Calculations on zirconium silicate (space group I4_1/amd) (+3% (110) biaxial strain) with DFT-PBEsol yield a volume of 11.2 Å^3/atom. In experiments on unstrained ZrSiO4 (I41/amd), the volume is 10.91 Å³/atom (diffraction).

Calculations on PdAuF4 (space group C2/c) with DFT-r2SCAN yield a magnitude of the spin contribution to the palladium magnetic moment in the presence of SOC of 0.85 Bohr magnetons.

With DFT-r2SCAN, we obtain for YScRhPd (space group F-43m) a mean Bader effective charge QB of Y of 1.64 e, a mean Bader effective charge QB of Sc of 1.57 e, a mean Bader effective charge QB of Rh of -1.75 e and a mean Bader effective charge QB of Pd of -1.46 e.

With DFT-r2SCAN, we obtain for the (211) surface of TcMn2Os (space group P4/mmm) a workfunction of 4.34 eV.

With DFT-r2SCAN, we obtain for Mg2HgS3 (space group Fdd2) an ε_inf of 4.86, an ε_ion of 4.50, a real part of the refractive index of 2.20, a double refraction of 0.013, a reflectance R (hν < Eg) of 0.141 and an electronic dipole polarizability of 19.1 Å³ per formula unit.

With DFT-HSE06, we obtain for LiUO2(PO4)·4H2O (space group P4/n) an ε_inf of 2.45, a real part of the refractive index of 1.56, a double refraction of 0.043, a reflectance R (hν < Eg) of 0.048 and an electronic dipole polarizability of 16.5 Å³ per formula unit.

Calculations on Au12In5Si2 (space group C2/m) with DFT-r2SCAN yield a volume of 19.5 Å^3/atom.

Calculations on amorphous Si0.52Al0.48O0.974N0.524 with DFT-r2SCAN (remark: a learned potential made the glass) yield a static dielectric constant of 7.399.

With DFT-r2SCAN, we obtain for LaYPtGa (space group Amm2) a gallium electric field gradient (Vzz) of -1.16 ×10²¹ V/m², an asymmetry parameter of the electric field gradient at Ga of 0.67, an unsigned quadrupole coupling constant (QCC) of Ga of 4.79 MHz and a highest ν_NQR(Ga) of 2.57 MHz.

Calculations on Sc4Ir3Ga (space group P4/mmm) with DFT-r2SCAN yield an interband contribution to ε2 at 3 eV of 9.2 and an interband contribution to ε2 at 5 eV of 16.

Calculations on the (100) surface of NH4AsO2 (space group P21/c) (ending in H over NH2O) with r2SCAN+rVV10 yield a surface energy σ of 0.24 J/m2.

With r2SCAN with hybrid band edges, we obtain for the interface between a-Sn0.8Lu0.2O1.9 and 4H-SiC (remark: a learned potential made the glass) a valence band discontinuity ΔEv (positive if higher in 4H-SiC) of 2.004 eV.